DFT results

orthorhombic MnSnO4 (#65) / r2SCAN+U shifted to the HSE06 gap / refractive index at 589 nm for light polarized along a 2.41 / refractive index nb at 589 nm 2.35 / index of refraction along c at a wavelength of 589 nm 2.66
Y4Rh9Si5 (R-3m) / DFT-r2SCAN / volume-normalized absorption cross section of a small nanosphere in water (400–700 nm) 20 μm²/μm³ / volume-normalized absorption cross section of a small nanosphere in water (700–1350 nm) 3.5 μm²/μm³
triclinic CuSiF6 (copper(II) hexafluorosilicate) (#2) / r2SCAN and HSE06 / ωLO,max 910 cm-1
triclinic AlW3O8 (#2) / r2SCAN+U / b-axis electron effective mass 0.66 mₑ / electron m* at 18° relative to the a axis 17 mₑ / me* at 17° from the ab-plane normal 27 mₑ
AgAuO2 (P21/c), holes / r2SCAN + spin-orbit coupling (remark: The undoped crystal's own electrons and holes change the coefficient by 10 μV/K or more up to 10¹⁹ per cm³ at 900 K, and the second set's often at heavier doping and lower temperature too. Those values, of which some even have their sign reversed, hang on the gap, and on giving electrons and holes the same relaxation time. r2SCAN usually makes a gap too narrow. HSE06 gives these bands a gap of 1.85 eV) / Seebeck coefficient at 600 K and a carrier concentration of 1e+18 cm⁻³ 663 uV/K / Seebeck coefficient at 600 K and a carrier concentration of 1e+19 cm⁻³ 474 uV/K / Seebeck coefficient at 600 K and a carrier concentration of 1e+20 cm⁻³ 287 uV/K / Seebeck coefficient at 600 K and a carrier concentration of 1e+21 cm⁻³ 148 uV/K
monoclinic Ba12Rh5Ag (#12) / r2SCAN+rVV10 / magnetic moment per atom 0.0 μ_B/atom
cubic boron nitride, complex formed by nitrogen-site carbon and a boron vacancy (CN–VB) / DFT-HSE06 (remark: C_N–v_B(+1) can rearrange into a lower defect; C_N–v_B can rearrange into a lower defect) / net spin magnetic moment ms at defect charge +1 1 Bohr magnetons
Mg2Co3CrS8 (R-3m) / DFT-r2SCAN / pressure coefficient of the band gap dE_g/dP -6.3 meV/GPa / theoretical band gap volume deformation potential 0.63 eV / theoretical volume deformation potential of the minimum direct band gap 0.54 eV / d(log moment)/d(log volume) 0.32 / bulk modulus (K) 100 GPa
monoclinic Na9GdGe4S12 (#5) / DFT-r2SCAN / magnetic moment per atom 0.3 μ_B/atom
tetragonal Sr5B4TeO14 (#128) / DFT-r2SCAN / Sr-projected ⟨ωph⟩ 129 cm-1 / B-projected ⟨ωph⟩ 892 cm-1 / Te-projected ⟨ωph⟩ 249 cm-1 / O-projected ⟨ωph⟩ 468 cm-1
wurtzite InN (P63mc) / DFT (LDA) / theoretical VBM–CBM gap 0.0 eV; vs experiment: band gap = 0.7 eV (photoluminescence)
Ba2AgZn3Sn4 (P-4m2), neutral Sn vacancy (site 3 of 3), 30-atom cell, from the pure elements / PET-OMAD-S (machine-learned potential) / ΔEf 1.7 eV
tetragonal K2TeAt4 (#139) / r2SCAN+rVV10 / number of electrons in occupied 3p states per K atom 6.0 / occupied K 3p band centre relative to the VBM -13.77 eV / number of electrons in occupied 5s states per Te atom 2.0 / occupied Te 5s band centre relative to the VBM -10.54 eV / number of electrons in occupied 5p states per Te atom 3.9 / occupied Te 5p band centre relative to the VBM -2.34 eV
tetragonal Sm2NiGa9Ge2 (#129) / DFT-r2SCAN / mean Sm Bader volume 18.9 Å^3 / mean Ni Bader volume 14.0 Å^3 / mean Ga Bader volume 18.2 Å^3 / mean Ge Bader volume 22.1 Å^3
wurtzite cadmium sulfide (#186), uniaxially strained by -2% along [11-20] / DFT-PBEsol (remark: without LO-TO splitting) / highest Γ-point phonon frequency 298 cm-1; vs experiment: CdS (F-43m): highest zone-centre phonon = 246 cm⁻¹ (film, 4.1 nm, 100 K, in situ resonant Raman)
tetragonal BiMg30FeO32 (#123) / r2SCAN+U / NN Mg–O separation 1.98 Å / NN Fe–O separation 2.24 Å / NN Bi–O separation 2.26 Å